Calculated properties

According to r2SCAN meta-GGA, MnPt₂O₆ in P3̄1m has a sizes of spin moments (with spin-orbit coupling, Mn) of 2.49 μB. According to mTASK, Sr₃BPO₃ in P6₃/mmc has a theoretical smallest direct gap of 4.292 eV. At the r2SCAN meta-GGA level, Sr₂La₂MgTi₃O₁₂ in P1 shows a bulk modulus of 158 GPa. At the r2SCAN+rVV10 level, P6/mmm YGa2(10-11) on P31c Si3N4(10-10) (remark: this method failed a lab check: work of separation) shows a work of separation of 2.19 J/m². According to r2SCAN+rVV10, BaAu₂GeSe₃S in P1 has a quadrupole coupling size (Ge) of 4.49 MHz, a highest NQR line (Ge) of 0.727 MHz, a field gradient Vzz (S) of -12.3 ×10²¹ V/m², a field gradient's asymmetry (S) of 0.93, a quadrupole coupling size (S) of 20.7 MHz and a highest NQR line (S) of 11.7 MHz. According to r2SCAN meta-GGA, Co₈CP₂₄ in Pmmm (no spin) has an energy of formation of -0.40 eV/atom. According to r2SCAN+rVV10 with HSE06 band edges, Fm-3m LaS(100) on I-42d AgAlS2(101) (remark: this method failed a lab check: a barrier's change between two metals on one substrate) has an electron barrier of 1.24 eV and a hole barrier of 1.95 eV. According to r2SCAN meta-GGA, Ca₄Ag₅Au₂ in P2/m has a resistivity times mean free path along worst axis of 21.0 ×10⁻¹⁶ Ω m². According to PBEsol+SOC, TaNb₅Fe₂ in I4/mmm has a density of states within about 0.2 eV of the Fermi level of 0.819 states/eV per atom, a largest spin moment on one atom of 1.026 μB and a largest orbital moment on one atom, in size of 0.040 μB. According to r2SCAN meta-GGA, GdWO₄Cl in C2/m has an electron mass (at 10° from a) of 1.3 m_e, an electron mass (along b) of 1.6 m_e and an electron mass (at 10° from the normal to the ab plane) of 2.1 m_e. At the r2SCAN+SOC level, KPbScBr₆ in P3̄1c shows a r2SCAN gap with the coupling of 3.25 eV. At the r2SCAN+U+rVV10 level, RbBaFe₂Cl₈ in C2/m shows a magnetisation of 0.29 T and a spin polarisation at Fermi level of -100 %. According to r2SCAN+U and HSE06, Mn₃SiS₂F₆ in C2 (remark: signs depend on the cell's orientation) has a piezoelectric stress coefficient (e34) of -0.20 C/m² and a piezoelectric stress coefficient (e36) of 0.10 C/m². According to r2SCAN+rVV10, Ba₃CeMnS₆ in R3̄c has a mean Bader basin volume (Ba) of 26.1 Å³, a mean Bader basin volume (Ce) of 19.7 Å³, a mean Bader basin volume (Mn) of 11.1 Å³ and a mean Bader basin volume (S) of 29.5 Å³. At the DFT-LDA level, the Cd_Zn defect in SrPtZn in Pnma (25% Cd) shows a density of states within about 0.4 eV of the Fermi level of 0.352 states/eV per atom. According to r2SCAN meta-GGA, La4Zn2Al in R-3m has a density of states within about 0.4 eV of the Fermi level of 1.008 states/eV per atom. At the r2SCAN+rVV10 level, Ta₂NbMoS₈ in Pmm2 shows a states at the Fermi level per eV per atom of its element (Ta 5d) of 0.49, a states at the Fermi level per eV per atom of its element (Nb 4d) of 0.18, a states at the Fermi level per eV per atom of its element (Mo 4d) of 0.81 and a states at the Fermi level per eV per atom of its element (S 3p) of 0.070. At the r2SCAN meta-GGA level, SrPdGaSn in R3m shows an absorption of a small sphere in water (400 to 700 nm) of 24 μm²/μm³ and an absorption of a small sphere in water (700 to 1350 nm) of 6.8 μm²/μm³. According to r2SCAN meta-GGA, Li₃Pb₂US₆ in C2/m has a distance to the next valence band of its spin of 0.03 eV. At the r2SCAN meta-GGA level, FeCo₂ in P2/m shows a plasma frequency of 7.12 eV, a rms Fermi velocity of 5.59 ×10⁵ m/s, a resistivity times mean free path of 7.49 ×10⁻¹⁶ Ω m², a lowest plasma frequency of 6.93 eV, a highest plasma frequency of 7.42 eV and a resistivity times mean free path along best axis of 6.56 ×10⁻¹⁶ Ω m². At the r2SCAN meta-GGA level, the (0001) surface of Zr5Ge3 in P63/mcm (ending in 2 Zr over Zr3Ge3) shows a work function of 2.87 eV. At the DFT (PBEsol) level, zinc orthosilicate-III in Pnma shows a volume of 12.4 Å³/atom. In the lab, Zn2SiO4 (R-3) shows a volume of 12.52 Å³/atom (diffraction). At the r2SCAN meta-GGA level, strontium gallium sulfide in I422 (at 600 K) shows a median speed (heat carriers along the best direction) of 3.1 km/s and a median lifetime (heat carriers along the best direction) of 2.9 ps. At the MACE-MPA-0 (machine-learned potential) level, In2Ga3P3Sb2 in R3m shows an energy of formation of -0.18 eV/atom. According to r2SCAN meta-GGA, ScRuIn5 in P4/mmm (remark: metallic, and in good metals electrons carry most of the heat) has a bulk over shear modulus of 2.21, a longitudinal sound speed of 4.12 km/s, a transverse sound speed of 2.19 km/s, a mean sound speed of 2.45 km/s, a Debye temperature of 261 K and a minimum lattice thermal conductivity of 0.60 W/(m K). According to r2SCAN+rVV10 shifted to the HSE06 gap, Li₃RaSb₂ in C2/m has a refractive index at long wavelengths of 3.10, an electronic permittivity of 9.60, a refractive index at 589 nm of 3.51, a birefringence at long wavelengths of 0.302, a birefringence at 589 nm of 0.342 and an onset of direct absorption at 1 per μm of 1.15 eV. At the r2SCAN+rVV10 level, lithium sulfocyanate in Pnma shows an energy above hull of 118 meV/atom, a cohesive energy of 4.76 eV/atom and a density of 1.85 g/cm³. According to r2SCAN+rVV10 shifted to the HSE06 gap, carbonyl sulphide in R3m has a refractive index at long wavelengths of 1.76, an electronic permittivity of 3.09, a refractive index at 589 nm of 1.80, a birefringence at long wavelengths of 0.681, a birefringence at 589 nm of 0.745 and a Abbe number of 26. When COS (R3m) is measured, the refractive index is 1.574 (film, at 670 nm, 50 K, two-angle laser interferometry). At the r2SCAN with HSE06 band edges level, the Si_Al defect in Ga₃AlO₆ in R3̄ (remark: further charges may be stable) shows a transition level above valence band (+1/0) of 5.25 eV and a transition level below conduction band (+1/0) of 0.02 eV. According to r2SCAN meta-GGA, V12Zn3Al in Pmmm has a net moment of 0.00 μB/atom. According to r2SCAN meta-GGA, Ca2Pt6SiB in R-3m has an energy of formation of -0.88 eV/atom. According to r2SCAN meta-GGA, Li4UO5 in I4/m (+2.25% biaxial strain in the (001) plane) (remark: without LO-TO splitting) has a top optical phonon of 704 cm-1.